Computed values

r2SCAN predicts that HfTaCN [R3m] has a resistivity ρ at 300 K of 24 μΩ cm. PBEsol gives B2 AlPd [Pm-3m, #221] a resistivity ρ at 300 K of 8 μΩ cm. r2SCAN predicts that indium triphosphide [R-3m, #166] has a resistivity ρ at 300 K of 78 μΩ cm. When unstrained K (Im-3m) is measured, the resistivity is 6.15 μΩ cm (273 K). PBEsol predicts that bcc potassium ((110) in-plane biaxial strain of -2.4%, no out-of-plane cell relaxation) has a resistivity ρ at 300 K of 4 μΩ cm. PBEsol predicts that CuPt3 [P-6m2, #187] (lattice parameters set to Ru3Cu values) has a resistivity ρ at 300 K of 9 μΩ cm. In the lab, unstrained ScB2 (P6/mmm) shows a resistivity of 15 μΩ cm (295 K). r2SCAN predicts that AlB2-type scandium diboride (under +4.5% shear between [11-20] and [0001]) has a resistivity ρ at 300 K of 9 μΩ cm. Experimentally, unstrained RuAl (Pm-3m) has a resistivity of 14.3 μΩ cm (polycrystal, 300 K, van der Pauw). PBEsol predicts that B2 ruthenium aluminide (-1.5% equibiaxial strain in (111)) has a resistivity ρ at 300 K of 6 μΩ cm. r2SCAN gives Al3Pt2 [P-3m1, #164] a resistivity ρ at 300 K of 6 μΩ cm. PBEsol gives Zr2Ag [I4/mmm] (+1.5% biaxial strain in the (001) plane, other dimensions held) a resistivity ρ at 300 K of 27 μΩ cm. PBEsol predicts that B2 W0.5Mo0.5 has a resistivity ρ at 300 K of 6 μΩ cm. In experiments on Cu (fcc, Fm-3m) at ambient pressure, the resistivity is 1.7 μΩ cm (bulk). r2SCAN gives fcc copper (at 1.5 GPa) a resistivity ρ at 300 K of 2 μΩ cm. Experiment gives unstrained Ti (phase not stated) a resistivity of 42 μΩ cm (273 K, bulk metal). PBEsol predicts that Ti [P6/mmm] (-1% uniaxial strain along [1-100]) has a resistivity ρ at 300 K of 49 μΩ cm. Experiment gives TaSiAs (P4/nmm) a resistivity of 398 μΩ cm (nanostructure, 725 nm, 300 K, four-terminal resistance). r2SCAN predicts that TaSiAs [P4/nmm] has a resistivity ρ at 300 K of 42 μΩ cm. PBEsol predicts that RhMoNbTi [F-43m, #216] has a resistivity ρ at 300 K of 17 μΩ cm. PBEsol predicts that MoTa3 [P4/mmm, #123] has a resistivity ρ at 300 K of 11 μΩ cm. PBEsol predicts that B2 ScMg [Pm-3m, #221] has a resistivity ρ at 300 K of 27 μΩ cm. As measured, AgMg (Pm-3m) has a resistivity of 4.873 μΩ cm. PBEsol predicts that CsCl-type AgMg has a resistivity ρ at 300 K of 4 μΩ cm. PBEsol predicts that Ti2Cd [I4/mmm] (+1.6% biaxial strain in the (001) plane) has a resistivity ρ at 300 K of 43 μΩ cm. In the lab, NaAlSi (P4/nmm) shows a resistivity of 1660 μΩ cm (tetragonal anti-PbFCl type, in the basal plane, 300 K, electrical transport). PBEsol predicts that NaAlSi [P4/nmm] (remark: doubtful) has a resistivity ρ at 300 K of 94 μΩ cm. Measurements on unstrained ZrB2 (P6/mmm) find a resistivity of 9.2 μΩ cm (298 K). r2SCAN gives AlB2-type zirconium diboride [P6/mmm, #191] (ε = +1.6% along [11-20], all other strain components zero) a resistivity ρ at 300 K of 6 μΩ cm. In the lab, AlTi2N (P63/mmc) at ambient pressure shows a resistivity of 25 μΩ cm (300 K, residual resistivity ratio 8.6). PBEsol predicts that AlTi2N [P6_3/mmc, #194] (at 15 GPa) has a resistivity ρ at 300 K of 14 μΩ cm. r2SCAN predicts that WGeSi [I4mm, #107] has a resistivity ρ at 300 K of 14 μΩ cm. r2SCAN predicts that β-niobium monohydride has a resistivity ρ at 300 K of 9 μΩ cm. r2SCAN predicts that NaCl-type lutetium monosulfide ((001) in-plane biaxial strain of +1.5%, no out-of-plane cell relaxation) has a resistivity ρ at 300 K of 40 μΩ cm. PBEsol gives SrPd3Be2 [P6/mmm] a resistivity ρ at 300 K of 9 μΩ cm. PBEsol gives Ga2Li3 [R-3m, #166] a resistivity ρ at 300 K of 12 μΩ cm. PBEsol gives B2 AlIr (at 2 GPa) a resistivity ρ at 300 K of 3 μΩ cm. In the lab, NbB (Cmcm) shows a resistivity of 64.5 μΩ cm (293 K, compiled value from a 1956 measurement). r2SCAN predicts that CrB-type niobium monoboride [Cmcm, #63] has a resistivity ρ at 300 K of 10 μΩ cm. Measurements on Ag (Fm-3m) find a resistivity of 1.59 μΩ cm (DC). r2SCAN gives fcc silver a resistivity ρ at 300 K of 2 μΩ cm. r2SCAN gives Sn2PbRh3 [P-62m, #189] a resistivity ρ at 300 K of 8 μΩ cm. Measurements on unstrained NiAs (niccolite, P63/mmc) find a resistivity of 200 μΩ cm (natural mineral sample). r2SCAN gives niccolite (nickel arsenide) (+2% equibiaxial strain in (0001)) a resistivity ρ at 300 K of 17 μΩ cm. Experimentally, La (Fm-3m) has a resistivity of 65 μΩ cm (fcc, 273.15 K, ideal resistivity, impurity part subtracted). PBEsol gives face-centered cubic lanthanum (remark: doubtful) a resistivity ρ at 300 K of 92 μΩ cm.